Calculations on CaYS2 (R-3m, no. 166) with GGA-PBEsol yield an intrinsic (phonon-limited) resistivity along the easy transport direction at room temperature of 17.92 μΩ-cm, a resistivity anisotropy ρ_max/ρ_min of 1.38 and a resistivity of a square wire of width 8 nm at room temperature of 36.1 μΩ-cm.

With revPBE, we obtain for MnRhNiSn (F-43m, no. 216) (+1% biaxial strain in the (111) plane) a D(E) averaged from about 0.2 eV below to about 0.2 eV above EF of 0.743 states/eV per atom, a mean Fermi velocity ⟨vF⟩ of 4.126 10⁵ m/s, an electron spin polarization in an energy window around EF of -33.87 % and a largest on-site spin moment of 3.650 Bohr magnetons.

With rev-vdW-DF2, we obtain for WSSe (P-3m1, no. 164) a computed smallest direct gap of 1.729 eV. Experiment gives WSSe (alloy, P63/mmc) an optical gap of 1.77 eV (1 layer, micro-photoluminescence peak).

With the RPA on formation and cohesion (on PBEsol's orbitals), we obtain for AuCu3-type YTl3 (Pm-3m) an E_coh (RPA) of 2.90 eV atom⁻¹ and a formation energy from exact exchange plus RPA correlation (EXX+RPA) of -0.29 eV atom⁻¹.

Calculations on NbS (P-6m2) with r²SCAN yield a theoretical density of 6.64 g/cc, a ΔE vs. competing phases of 81 meV atom⁻¹, an E_coh per atom of 5.76 eV atom⁻¹ and a total density of states (TDOS) at EF of 0.63 per eV per atom.

With GGA-PBEsol, we obtain for GaAlP2 (P3m1, no. 156) (on the lattice of GaAlAs2) a lowest zone-centre optic mode frequency (negative when imaginary) of 98.34 1/cm.

With r2SCAN+rVV10, we obtain for Cu2MgGeSe4 (Pmn21, no. 31) a theoretical density of 5.02 g/cc, a ΔE vs. competing phases of 27 meV atom⁻¹ and an E_coh per atom of 3.68 eV atom⁻¹.

With DFT-LDA, we obtain for a sheet of Ge4SSeTe2 (Pm) (1 layer) (remark: doubtful: it includes the strain energy of another functional's geometry) a ΔEf of -0.08 eV atom⁻¹.

With r²SCAN, we obtain for Mg3Pd2Bi (P4/mmm, no. 123) a ΔEf of -0.50 eV atom⁻¹.

With r2SCAN with independent particles and HSE06's gap, we obtain for Rb3BN2 (R-3c) (gap: HSE06, wavelength: 589, thickness: 500) an IPA optical dielectric constant of 3.39.

With PET-OMat-S (machine-learned potential), we obtain for antiperovskite CdCNi3 (Pm-3m) a volume per atom of 11.5 Å³/atom.

Calculations on TaCo2B4 (Immm, no. 71) with r²SCAN yield a theoretical density of 9.72 g/cc, an E_coh per atom of 6.50 eV atom⁻¹ and a total density of states (TDOS) at EF of 0.24 per eV per atom.

With r2SCAN+D3, we obtain for Cd5Te3Se2 (R3m) a theoretical density of 5.72 g/cc.

Calculations on Lu2MnPd2 (Cmce) with r²SCAN yield a ΔEf of -0.68 eV atom⁻¹.

With GGA-PBEsol, we obtain for SiC (silicon carbide) (P3m1, no. 156) a computed band gap Eg of 0.43 eV. Experiment gives SiC (6H, P63mc) a band gap of 3.0 eV (298 K).

Calculations on Ga-doped Ge with a doping level of 10^19.78 cm⁻³ and a growth temperature of 700 °C with r2SCAN (remark: in holes, at the solubility limit) yield a log10 doping limit (cm⁻³) of 20.82.